Compound	Space group	System	Theory	Result	experiment
MnCoAs	F-43m	-	r²SCAN	shear modulus of elasticity 66 GPa; E 167 GPa	-
dehydroxylated pyrophyllite (Al2Si4O11)	P-1	-	r²SCAN+rVV10	shear modulus of elasticity 38 GPa; E 93 GPa	-
Sc6Au5	Immm	-	r²SCAN	shear modulus of elasticity 33 GPa; E 90 GPa	-
Cu3CrSe4	P-43m	-	r²SCAN	shear modulus of elasticity 18.4 GPa; E 47.3 GPa; Poisson's ratio 0.29; crystallographic density D_x 5.29 g/cm³; bulk modulus of elasticity 37.1 GPa; elastic anisotropy (universal index) 0.13	-
RhPt5	P4/mmm	spin polarisation off	r²SCAN	shear modulus of elasticity 69.6 GPa; E 193 GPa	-
Zn2GeSiAs4	I-4	-	r²SCAN	shear modulus of elasticity 46.2 GPa; E 114 GPa; Poisson's ratio 0.24; crystallographic density D_x 5.01 g/cm³; bulk modulus of elasticity 73.3 GPa; elastic anisotropy (universal index) 0.49	-
Ca2Au2Al6Si3	I4mm	-	r²SCAN	shear modulus of elasticity 35.7 GPa; E 94.3 GPa; Poisson's ratio 0.32; crystallographic density D_x 4.87 g/cm³; bulk modulus of elasticity 86.4 GPa; elastic anisotropy (universal index) 0.23	-
SrCoCuGe2	I-4m2	-	r²SCAN	shear modulus of elasticity 52.0 GPa; E 127 GPa; Poisson's ratio 0.23; crystallographic density D_x 6.48 g/cm³; bulk modulus of elasticity 76.6 GPa; elastic anisotropy (universal index) 0.51	-
ScZr2Ru2	Cmcm	-	r²SCAN	shear modulus of elasticity 72.9 GPa; E 187 GPa; Poisson's ratio 0.28; crystallographic density D_x 7.82 g/cm³; bulk modulus of elasticity 141 GPa; elastic anisotropy (universal index) 0.25	-
Sr2AuAl6Si4	R-3m	-	r²SCAN	shear modulus of elasticity 44.2 GPa; E 110 GPa; Poisson's ratio 0.24; crystallographic density D_x 3.83 g/cm³; bulk modulus of elasticity 70.5 GPa; elastic anisotropy (universal index) 0.40	-
FeAl	P4/mmm	-	r²SCAN	shear modulus of elasticity 56.9 GPa; E 146 GPa; Poisson's ratio 0.28; crystallographic density D_x 5.45 g/cm³; bulk modulus of elasticity 105 GPa; elastic anisotropy (universal index) 12	FeAl (Pm-3m): bulk modulus = 152 GPa; FeAl (Pm-3m): density = 5.56 g/cm³; FeAl (ordered bcc, Pm-3m): Young's modulus = 263 GPa
CaCu3	R-3m	-	r²SCAN	shear modulus of elasticity 33.1 GPa; E 87.9 GPa; Poisson's ratio 0.33; crystallographic density D_x 6.06 g/cm³; bulk modulus of elasticity 85.2 GPa; elastic anisotropy (universal index) 0.15	-
Sr2MnSbSe5	Cmc2_1	-	r²SCAN+rVV10	shear modulus of elasticity 17.2 GPa; E 45.7 GPa; Poisson's ratio 0.32; crystallographic density D_x 5.18 g/cm³; bulk modulus of elasticity 43.2 GPa; elastic anisotropy (universal index) 0.46	-
Tm2ReC2	Pnma	-	r²SCAN	shear modulus of elasticity 87.1 GPa; E 216 GPa; Poisson's ratio 0.24; crystallographic density D_x 11.6 g/cm³; bulk modulus of elasticity 140 GPa; elastic anisotropy (universal index) 0.30	-
La3Re2O9	P-1	-	r²SCAN+rVV10	shear modulus of elasticity 63 GPa; E 167 GPa	-
ZnTaO3	P-1	-	r²SCAN	shear modulus of elasticity 48 GPa; E 132 GPa	-
Ni2GaBi	P4/nmm	-	r²SCAN	shear modulus of elasticity 27 GPa; E 69 GPa	-
Sc6In2O	Fm-3m	-	r²SCAN	shear modulus of elasticity 43.2 GPa; E 110 GPa; Poisson's ratio 0.28; crystallographic density D_x 4.73 g/cm³; bulk modulus of elasticity 81.9 GPa; elastic anisotropy (universal index) 0.60	-
olivine-type Mg2SnSe4	-	-	r²SCAN+rVV10	shear modulus of elasticity 24 GPa; E 61 GPa	-
Ni2Ir	Immm	-	r²SCAN	shear modulus of elasticity 118 GPa; E 306 GPa; Poisson's ratio 0.30; crystallographic density D_x 14.3 g/cm³; bulk modulus of elasticity 251 GPa; elastic anisotropy (universal index) 0.68	-
Sc(OH)Br2·5H2O	P-1	-	r²SCAN+rVV10	shear modulus of elasticity 8.5 GPa; E 22.7 GPa; Poisson's ratio 0.33; crystallographic density D_x 2.30 g/cm³; bulk modulus of elasticity 18.7 GPa; elastic anisotropy (universal index) 2.2	-
Ba2Ir5B4	Fmmm	-	r²SCAN	shear modulus of elasticity 99.5 GPa; E 252 GPa; Poisson's ratio 0.27; crystallographic density D_x 12.7 g/cm³; bulk modulus of elasticity 177 GPa; elastic anisotropy (universal index) 0.22	-
CsMo3I3Cl4	P-31c	-	r²SCAN+U+rVV10	shear modulus of elasticity 5.9 GPa; E 15.2 GPa; Poisson's ratio 0.29; crystallographic density D_x 4.29 g/cm³; bulk modulus of elasticity 12.2 GPa; elastic anisotropy (universal index) 1.0	-
Sn3TeSe3	P2_1/m	-	r²SCAN+rVV10	shear modulus of elasticity 13.8 GPa; E 36.2 GPa; Poisson's ratio 0.31; crystallographic density D_x 5.80 g/cm³; bulk modulus of elasticity 29.6 GPa; elastic anisotropy (universal index) 1.4	-